Computed values

CsCu(SO4)2 (C2/m) by r2SCAN meta-GGA => electron mass parallel to the a-axis 3.0 m_e, electron effective mass along b 5.2 m_e
Cs3PaPu2Se6 (C2/m) by r²SCAN+rVV10 => average partial charge on cesium by Bader partitioning 0.77 e, average partial charge on protactinium by Bader partitioning 2.08 e, average partial charge on plutonium by Bader partitioning 1.63 e, average partial charge on selenium by Bader partitioning -1.27 e
Cs3NpF6 (C2/m) by r2SCAN meta-GGA => volume per atom 25 Å^3/atom
Sr2AlH7 (C2/c) by r2SCAN meta-GGA => volume per atom 12 Å^3/atom
Nb3As (Pm-3n) by r2SCAN meta-GGA => enthalpy of formation -0.4 eV/atom
ScZn2In (Cmcm) by r2SCAN meta-GGA => first-neighbor distance r(Zn–Zn) 2.80 angstrom, closest Sc–Zn contact distance 2.85 angstrom, closest Zn–In contact distance 2.90 angstrom
KLaO2 (R-3m), n-type carriers by r²SCAN+SOC => S at carrier concentration 1e+18 cm⁻³ and T = 600 K -665 uV/K, S at carrier concentration 1e+19 cm⁻³ and T = 600 K -467 uV/K, S at carrier concentration 1e+20 cm⁻³ and T = 600 K -272 uV/K, S at carrier concentration 1e+21 cm⁻³ and T = 600 K -107 uV/K
Si0.07C0.53H0.4 glass (density 1.927 g/cm³) by r²SCAN+rVV10 (remark: a learned potential made the glass; this method failed its lab check; its conductivities tend to be low) => thermal conductivity (Allen-Feldman, 300 K) 0.856 W m-1 K-1, thermal diffusivity at 300 K 0.454 mm²/s
K3SrF5 (P21/m) by r2SCAN meta-GGA => total magnetic moment per atom 0.0 μ_B/atom
Ba5V1.25Co3.75O14 (C2/m), configurationally random alloy by r²SCAN+U (remark: The cell didn't keep the structure that is given, since the atoms of one kind of site moved 0.35 Å together, so its values are those of a distorted form) => average V–O bond length 1.86 angstrom, average Co–O bond length 1.91 angstrom
Y3Pt2Cd4 (C2/m) by TASK => calculated energy band gap 0.0 eV
scheelite SrWO4 (I41/a) by r2SCAN meta-GGA => pressure derivative of the highest mode frequency 3.1 cm-1/GPa, γ_i of the highest-frequency mode 0.24, lowest Grüneisen parameter among modes from 50 cm-1 upward -0.38, elastic bulk modulus 73 GPa [expt.: bulk modulus = 63 GPa (scheelite, powder, ADXRD in diamond-anvil cell)]
Li2CuSn2, film with its surfaces parallel to the (001) planes, about 10 Å thick, with In for the outermost Li by GGA-PBEsol (remark: doubtful) => DOS near E_F (about ±0.2 eV) 0.427 states/eV per atom
TaNb2Mo3 (Cmm2), (1 0 0)-oriented surface, 9.6 Å film by r²SCAN+SOC => work function φ 3.7 eV
C8H14Cl2N10 (P-1) by r²SCAN+rVV10 => mean Bader basin volume V_Bader of C 8.5 Å³, mean Bader basin volume V_Bader of H 3.5 Å³, mean Bader basin volume V_Bader of N 13.2 Å³, mean Bader basin volume V_Bader of Cl 32.0 Å³
Mn4AlFeCo2C8 (C2) by GGA-PBEsol => enthalpy of formation 0.4 eV/atom